LaCoSi (P4/nmm, Z = 2) | measured | volume of the unit cell 119.9 Å³
CsPbCO3F (P-6m2, Z = 1, single crystal, 213 K, single-crystal X-ray diffraction) | measured | volume of the unit cell 128.9 Å³
Pr4Se3O4 (Amm2, Z = 2, 293 K, diffraction) | measured | volume of the unit cell 442.5 Å³
La2Hf2O7 (pyrochlore, Fd-3m, 88 atoms per cell) | measured | volume of the unit cell 1253 Å³